First-principles data

K₄InI₅ [I4/mmm, tetragonal]; HSE06 hybrid DFT; calculated smallest valence-to-conduction band separation at the same k-point: 2.48 eV; calculated E_g^SOC: 2.40 eV; calculated lowest direct bandgap including spin-orbit interaction: 2.40 eV
Ba₄Nb₂TeO₁₂ [R3m, rhombohedral], point defect V_Nb, on the 3a site, fractional coordinates 0, 0, 0.29; r2SCAN with HSE06 band edges; (0/+) defect level below the bottom of the conduction band: 3.75 eV
Cu₂MgSiSeS₃ [Cm, monoclinic]; r2SCAN meta-GGA; mass density: 3.81 g/cm3; energy relative to the most stable decomposition products: 14 meV per atom; cohesive energy E_c: 3.98 eV/atom
Sr₂BiAlO₆ [I4/m, tetragonal]; r2SCAN meta-GGA; n-type DOS effective mass: 0.39 mₑ; electron effective density of states (Nc) at room temperature: 6.1e+18 cm⁻³; splitting between the lowest and second-lowest conduction bands: 4.64 eV; m_h: 1.8 mₑ; m_dh*: 7.6 mₑ; N_V (300 K): 5.3e+20 cm⁻³
Ba₈Ti₃Nb₄O₂₄ [P3m1, trigonal]; r2SCAN meta-GGA; ΔE_hull: 20 meV per atom; cohesive energy E_c: 6.45 eV/atom; mass density: 6.03 g/cm3
brannerite-type ZnV₂O₆(100) surface [C2/m, monoclinic]; r2SCAN meta-GGA; surface energy per unit area: 0.7 J/m²
Ti2Sn3S6Se4 [C2/m], sheet, 2 layers; rVV10; workfunction: 6.1 eV
CsCdAuTe₂ [Cmme, orthorhombic]; r2SCAN+rVV10; number of 5s electrons per tellurium atom in filled states: 1.9; DOS-weighted average of E − E_VBM over occupied Te 5s states: -10.68 eV; number of 5p electrons per tellurium atom in filled states: 4.9; DOS-weighted average of E − E_VBM over occupied Te 5p states: -1.91 eV
Cu₅ZnAl₂ [P4/mmm, tetragonal]; r2SCAN meta-GGA; heat of formation: -0.2 eV/atom
OsBr2Cl2 [Cmmm]; r2SCAN+rVV10; largest on-site spin moment (sphere-integrated): 1.07 μ_B
BaCuF₆ [R3̄m, rhombohedral]; r2SCAN meta-GGA; avg. Bader vol. (Ba): 24.8 Å^3; avg. Bader vol. (Cu): 6.2 Å^3; avg. Bader vol. (F): 13.2 Å^3
Mg₂Pt₃Ge₂ [R3m, rhombohedral]; r2SCAN meta-GGA; heat of formation: -0.6 eV/atom
wurtzite LiCl; DFT (PBEsol); lowest ω_opt(Γ) (< 0 if imaginary): 71.06 cm⁻¹
Pd₃Ge₄ [R3̄m, rhombohedral]; r2SCAN meta-GGA; elastic constant C11: 148 GPa; elastic constant C12: 113 GPa; elastic constant C13: 89.8 GPa; elastic constant C33: 217 GPa; elastic constant C44: 38.1 GPa; elastic constant C14: 2.7 GPa
Mn₁₃Si₂ [P1̄, triclinic]; r2SCAN meta-GGA; shear modulus μ: 62 GPa
ferroelectric LiNbO3 [R3c], interstitial Nb; r2SCAN with HSE06 band edges (remark: further charges may be stable); no. of unpaired e⁻ (charge +5): 0.00; no. of unpaired e⁻ (charge +4): 1; no. of unpaired e⁻ (charge +3): 0.00; no. of unpaired e⁻ (charge -1): 0.00
NdTl [Pm-3m]; r2SCAN meta-GGA; real part ε_1 of the complex permittivity for 633 nm light: -5.5; imaginary permittivity ε″ at 633 nm: 25
ScTi₉N₉(010) surface [P1̄, triclinic], Ti-terminated, with TiN beneath; r2SCAN meta-GGA; workfunction: 3.8 eV
rutile GeO₂ [P4₂/mnm, tetragonal]; Boltzmann equation in r2SCAN; r2SCAN BTE coherent share of κ_lat at room temperature: 0.56 %; ratio of maximum to minimum directional lattice thermal conductivity at room temperature from the Boltzmann transport equation with the r2SCAN functional: 1.60; r2SCAN phonon thermal conductivity κ_ph in the direction of poorest heat conduction at room temperature: 39.0 W/(m·K); mean phonon Γ/ω at room temperature (r2SCAN BTE): 0.86 %; average κ_L at room temperature (BTE, r2SCAN): 46.78 W/(m·K) [lab value: GeO2 (P42/mnm): thermal conductivity = 52.9 W/(m K) (film, 1100 nm, along c, 300 K, time-domain thermoreflectance)]
Mn₂OsSi [Pmmm, orthorhombic], (100) in-plane biaxial strain of +2.4%; DFT (PBEsol) (remark: doubtful); lowest ω_opt(Γ) (< 0 if imaginary): 117.7 cm⁻¹
Ca₃Au₈Si₃ [C2/m, monoclinic]; r2SCAN meta-GGA; elastic constant C46: -3.3 GPa
Sc₆SiAs₂Se₃ [C2/m, monoclinic], point defect V_Se (q = 0) (site 2 of 2), supercell size: 36 atoms; DFT-LDA; average DOS within approximately ±0.4 eV of the Fermi level: 0.385 states/eV per atom
BiTeBr/WSi₂N₄ bilayer; r2SCAN+rVV10; E_bind: 14.0 meV/Å²; interface spacing: 3.36 Å; dipole-induced potential step at the interface: 0.0736 eV
MgAgAl₄ [C2/m, monoclinic]; r2SCAN meta-GGA; reflectance dip wavelength: 630 nm; R at the reflectance dip: 77 %
Mn₄Fe₄Co [I4/mmm, tetragonal]; DFT (PBEsol); mass density: 8.670 g/cm3; mean NN distance: 2.387 Å; lattice parameter a: 8.333 Å; cell parameter along the c axis: 2.770 Å; average bond length from Fe to its 8 closest atoms: 2.407 Å; average bond length from Mn to its 8 closest atoms: 2.395 Å
HfNCl [R-3m]; r2SCAN+rVV10 and r2SCAN; Fröhlich coupling constant α for holes: 1.87; E_bind of the hole polaron: 104 meV; m* (hole polaron): 1.6 mₑ; mean polar LO phonon energy: 54 meV
RbV₅S₈ [Cm, monoclinic]; r2SCAN meta-GGA; net magnetization: 0.1 Bohr magnetons per atom
InSb [Cmcm], +1.2% biaxial strain in the (010) plane; SevenNet-0 (machine-learned potential) (remark: doubtful); volume per atom: 31 Å3/atom [lab value: unstrained InSb (F-43m): volume = 33.85 Å³/atom (diffraction)]
Ti₃Ni₄Bi₄ [I4̄2m, tetragonal]; r2SCAN meta-GGA (remark: signs depend on the cell's orientation); d14: -10.3 pC/N; d36: -9.8 pC/N
Cs₂MnV₂O₆Br₂ [Cmm2, orthorhombic]; r2SCAN+U; B/G ratio: 2.60; longitudinal acoustic velocity: 3.23 km s⁻¹; transverse sound velocity: 1.63 km s⁻¹; average sound speed v_avg: 1.83 km s⁻¹; Debye characteristic temperature: 193 K; minimum lattice contribution to the thermal conductivity: 0.46 W/(m·K)
Tl3TaS2 [P-6m2]; r2SCAN+rVV10; mass density: 9.94 g/cm3; energy relative to the most stable decomposition products: 29 meV per atom; cohesive energy E_c: 4.25 eV/atom; D(E_F): 0.33 per eV per atom
Y₈Ge₃BiTe₄ [R3̄m, rhombohedral]; r2SCAN+rVV10; density of states at the Fermi level with spin-orbit coupling: 0.17 per eV per atom